BeMgSi2As4 (#121) by BEEF-vdW → calculated minimum direct band gap 0.446 eV
Cu2GaAlSe4 (#39) by LAK → calculated minimum direct band gap 0.422 eV
PbHgSeTe (#156) by TPSSh → calculated minimum direct band gap 0.281 eV
InGaZnO4 (R3m), at 16 GPa by DFT-HSE06 → calculated minimum direct band gap 3.333 eV; vs experimental value: InGaZnO4 (R-3m) at ambient pressure: band gap 3.5 eV (single crystal)
Ga5Al3PSb7 (Pmm2) by DFT-r2SCAN → calculated minimum direct band gap 0.697 eV
HgZn3S3Se (#156) by optB88-vdW+U → calculated minimum direct band gap 0.853 eV
chalcopyrite cadmium tin diphosphide (#122), +3% shear strain between [110] and [001] by DFT-r2SCAN → calculated minimum direct band gap 0.709 eV; vs experimental value: unstrained CdSnP2 (chalcopyrite, I-42d): band gap 1.17 eV (298 K, direct)
HgZnO2 (#166) by DFT-HSE06 → calculated minimum direct band gap 2.477 eV
2H-stannic sulfide, +2.4% shear strain between [0001] and [11-20] by HSE06+D3(BJ) → calculated minimum direct band gap 2.765 eV; vs experimental value: unstrained SnS2 (P-3m1): smallest direct gap 2.88 eV (optical measurement)
Rb2TeO2F4 (I4/m) by DFT-HSE06 → calculated minimum direct band gap 5.339 eV
MgIn2SiN4 (#121), +1.6% biaxial strain in the (001) plane by DFT-HSE06 → calculated minimum direct band gap 2.659 eV, hole conductivity effective mass (directional harmonic mean) 0.851 m0, E(ε) − E(0) 3.386 meV per atom, average in-plane stress (σ_xx + σ_yy)/2 (tensile > 0) 2.760 GPa
Rb2CdF4 (#139), +1.6% biaxial strain in the (001) plane, other dimensions held by r2SCAN+D3(BJ)-ATM → calculated minimum direct band gap 5.585 eV
Pb5S2SeTe2 (#12) by B3LYP+SOC → calculated minimum direct band gap 0.622 eV
Ba4SbAsBr2 (#119), on the lattice of Sr4SbAsBr2 by DFT-HSE06 → calculated minimum direct band gap 0.715 eV
SrCaZn2Cl8 (#82), +5.4% shear strain between [001] and [110] by DFT-HSE06 → calculated minimum direct band gap 5.936 eV
TaPO5 (#129), on the lattice of TaSbO5 by DD-r2SCANH+SOC → calculated minimum direct band gap 5.606 eV
Tilden's reagent (#14), at 2 GPa by HSE12 → calculated minimum direct band gap 3.119 eV
wolframite-type InVO4 (P2/c), +1% biaxial strain in the (100) plane by PBE0 → calculated minimum direct band gap 3.698 eV
CdSiN2 (#122) by DFT-HSE06 → calculated minimum direct band gap 3.512 eV
C10H4P2S2 (P21/c) by r2SCAN+D4 → calculated minimum direct band gap 1.584 eV
Sr2Pb4O4BrCl3 (#1) by evGW0@r2SCAN → calculated minimum direct band gap 3.746 eV
NbRuSb half-Heusler by SCAN → calculated minimum direct band gap 1.771 eV
cadmium diarsenide (#98) by DFT-PBEsol → calculated minimum direct band gap 0.811 eV
ZnY2SnN4 (#121) by GW (G0W0@r2SCAN) → calculated minimum direct band gap 2.552 eV
Na3BrI2 (#139) by DFT-HSE06 → calculated minimum direct band gap 4.705 eV
coesite (silicon(IV) oxide), -1.6% uniaxial strain along [001] by DFT (LDA) (remark: doubtful: a label or description may not fit the structure that was computed) → calculated minimum direct band gap 5.812 eV; vs experimental value: unstrained SiO2 (P42/mnm): optical gap 8.75 eV (single crystal, 290 K, optical absorption threshold)
lanthanum aluminium oxide (#221), on the lattice of LaGaO3 by DFT-HSE06 → calculated minimum direct band gap 4.948 eV, optical transition energy (median) 9.888 eV; vs experimental value: unstrained LaAlO3 (perovskite, R-3c): band gap 5.6 eV
lanthanum yttriate (#156), -1.5% biaxial strain in the (0001) plane by DFT-HSE06 → calculated minimum direct band gap 5.994 eV
Na3Ag3As2 (#166), on the lattice of Na3Ag3Sb2 by DFT-HSE06 → calculated minimum direct band gap 1.237 eV, optical transition energy (median) 3.095 eV
stannite-type AZTS, +1% biaxial strain in the (110) plane, other dimensions held by DFT-r2SCAN → calculated minimum direct band gap 0.639 eV
delafossite silver aluminium oxide (#166) by DFT-HSE06 → calculated minimum direct band gap 4.169 eV
Na2RhO2F (#164) by B3LYP → calculated minimum direct band gap 3.874 eV